formula; space group; case; functional; remark; result; lab value
cubic Ca8Co; Fm-3m; -; TPSS; doubtful: it includes the strain energy of another functional's geometry; formation enthalpy 0.09 eV/atom; -
tetragonal CdHgS2; P-4m2; -; r2SCAN+rVV10 and r2SCAN; signs depend on the cell's orientation; "piezoelectric charge constant (d15) -28.2 pC/N; piezoelectric charge constant (d31) -10.3 pC/N"; -
tetragonal B4Co4Sc; P42/nmc; -; r2SCAN; -; "avg. Bader charge (Sc) 1.70 e; avg. Bader charge (Co) -0.03 e; avg. Bader charge (B) -0.39 e"; -
trigonal In4S9Sb2; P-3c1; -; r2SCAN; -; "bulk-to-shear modulus ratio 3.07; longitudinal speed of sound 4.84 km/s; transverse sound velocity 2.30 km/s; average sound speed v_avg 2.59 km/s; Debye temperature 270 K; amorphous limit of the lattice thermal conductivity 0.64 W/(m·K)"; -
triclinic Bi4O11Ru2; P-1; -; HSE06; -; "optical dielectric constant 9.08; refractive index 3.01; birefringence magnitude 0.110; sub-bandgap reflectance 0.252; electronic polarisability 41.0 Å³ per formula unit"; -
perovskite CaMoO3; -; -; HSE06; -; average volume per atom 11.8 Å^3/atom; volume = 11.84 Å³/atom (diffraction)
monoclinic Ba2Ga2Pd; C2/m; -; r2SCAN; -; "V_zz at the Pd nucleus -6.68 ×10²¹ V/m²; Pd quadrupolar asymmetry parameter η_Q 0.31; size of the Pd NMR quadrupolar coupling C_Q 107 MHz; highest nuclear quadrupole resonance frequency of palladium 31.4 MHz"; -
monoclinic FrO2Rb; C2/c; -; r2SCAN+rVV10 shifted to the HSE06 gap; -; "lowest photon energy with direct absorption coefficient α_dir ≥ 1 μm⁻¹ 3.34 eV; calculated onset energy in excess of the band gap E_g 0.32 eV; lowest photon energy with direct absorption coefficient α_dir ≥ 10 μm⁻¹ 4.16 eV; direct absorption coefficient at 589 nm 0.00 per μm; limiting efficiency of a 0.5-micrometre-thick solar cell based on the direct absorption spectrum 2.2 %"; -
AlB; R3m; -; r2SCAN; -; formation enthalpy 0.05 eV/atom; -
orthorhombic LiPt; Pmmn; -; PBEsol; -; calculated band gap 0.00 eV; -
rhombohedral F12Ni3Rb2Rh; R-3m; -; r2SCAN+U; -; DOS at E_F 0.45 per eV per atom; -
a-Ge38As21Se41; -; -; r2SCAN+rVV10; a learned potential made the glass; "electronic contribution to the dielectric constant 11.4; static dielectric constant 19.1"; -
TaRu(101) (P4/mmm)/YB12(110) (Fm-3m) stack; -; -; r2SCAN+rVV10; -; "work of separation 5.10 J/m2; minimum distance across the interface d_min 2.16 angstrom; interfacial contact potential -0.72 eV"; -
hexagonal As3Hf3Ti2; P63/mcm; -; r2SCAN; -; maximum ρλ over the transport axes 24.5 ×10⁻¹⁶ Ω m²; -
Ca4SeS3; P4/mmm; -; r2SCAN; -; "ab-plane hole mass 0.67 mₑ; c-axis hole effective mass 1.4 mₑ"; -
Mg2ZnO3; Cmc21; -; r2SCAN; -; "vib. free energy (50 K) 70 meV per atom; vib. free energy (100 K) 69 meV per atom; vib. free energy (200 K) 62 meV per atom; vib. free energy (298 K) 48 meV per atom; vib. free energy (600 K) -31 meV per atom; vib. free energy (1000 K) -190 meV per atom"; -
Ti4Mo2C3S3; C2/c; -; r2SCAN; -; maximum ρλ over the transport axes 37.4 ×10⁻¹⁶ Ω m²; -
Y2CoCrO6; P21/c; (010) surface, ending in 2 O over Y; r2SCAN+U; -; out-of-plane displacement of outer oxygen atoms (positive away from the slab centre) -0.19 angstrom; -
BeMgZn2Te4; P-42m; -; r2SCAN+D3(BJ)-ATM; -; calculated band gap 2.23 eV; -
triclinic MgMnO12V5; P1; -; r2SCAN+U; -; "stiffness coefficient c24 9.1 GPa; stiffness coefficient c25 0.9 GPa; stiffness coefficient c26 18.6 GPa; stiffness coefficient c34 15.8 GPa; stiffness coefficient c35 17.9 GPa; stiffness coefficient c36 3.5 GPa"; -
triclinic As2Ga6NP3; P1; V_As^× (site 1 of 2), relative to the pure elements, supercell of 24 atoms; r2SCAN+D3(BJ); -; E_form 2.51 eV; -
monoclinic Ba3In2P4; C2/c; In_Ba, atomic position 4e: 0, 0.1, 0.25; r2SCAN+rVV10 with HSE06 band edges; further charges may be stable; "charge-state transition level (+1/0) referenced to the VBM 0.72 eV; charge-state transition level (+1/0) under the CBM 1.10 eV; charge-state transition level (0/-1) referenced to the VBM 0.81 eV; charge-state transition level (0/-1) under the CBM 1.01 eV"; -
rhombohedral Mg2Pd9Y; R-3m; -; r2SCAN; -; maximum ρλ over the transport axes 17.1 ×10⁻¹⁶ Ω m²; -
monolayer phosphorene/Td-MoTe2 interface; -; -; r2SCAN+rVV10; -; "rigid work of separation 0.298 J/m2; monolayer–substrate separation 3.414 angstrom; work function Φ of the contact 4.748 eV; vacuum-level shift ΔE_vac upon sheet adsorption 0.127 eV"; -
tetragonal Co8Pd; I4/mmm; -; r2SCAN; -; "Co 3d contribution to N(E_F) in states per eV per Co atom 0.62; Pd 4d contribution to N(E_F) in states per eV per Pd atom 0.32"; -
CaSi/InP(001) Schottky contact; -; -; r2SCAN; -; areal energy density of the interface -0.46 J/m2; -
film of Ag(111) (Fm-3m) on TiO2(101) (I41/amd); -; -; r2SCAN+rVV10 with HSE06 band edges; this method failed a lab check: a barrier's change between two metals on one substrate; "Φ_Bn 0.152 eV; Φ_Bp 3.44 eV"; Ag on TiO2: Schottky barrier for electrons = 0.9 eV (film, approximate, after annealing at 250 C in air, I-V)
scheelite strontium tungsten oxide; I41/a; r2SCAN-optimized structure; PBEsol-1/2; -; calculated band gap 5.92 eV; -
orthorhombic Ca2H8Pa; Immm; -; r2SCAN; -; "Ca 3d contribution to N(E_F) in states per eV per Ca atom 0.049; Pa 6d contribution to N(E_F) in states per eV per Pa atom 0.19; Pa 5f contribution to N(E_F) in states per eV per Pa atom 1.26; H 1s contribution to N(E_F) in states per eV per H atom 0.002"; -
triclinic CdI4S8Sb6; P-1; -; r2SCAN+rVV10; -; "stiffness coefficient c45 0.0 GPa; stiffness coefficient c46 -1.6 GPa; stiffness coefficient c56 -1.5 GPa"; -
tetragonal magnesium fluoroborate; P4/nnc; -; r2SCAN; -; formation enthalpy -3.24 eV/atom; -
cubic Cl6Cs2LiTb; Fm-3m; -; r2SCAN+rVV10; -; "V_zz at the Cs nucleus 0.00 ×10²¹ V/m²; V_zz at the Li nucleus 0.00 ×10²¹ V/m²; V_zz at the Tb nucleus 0.00 ×10²¹ V/m²; V_zz at the Cl nucleus 3.95 ×10²¹ V/m²; Cl quadrupolar asymmetry parameter η_Q 0.00; size of the Cl NMR quadrupolar coupling C_Q 7.80 MHz"; -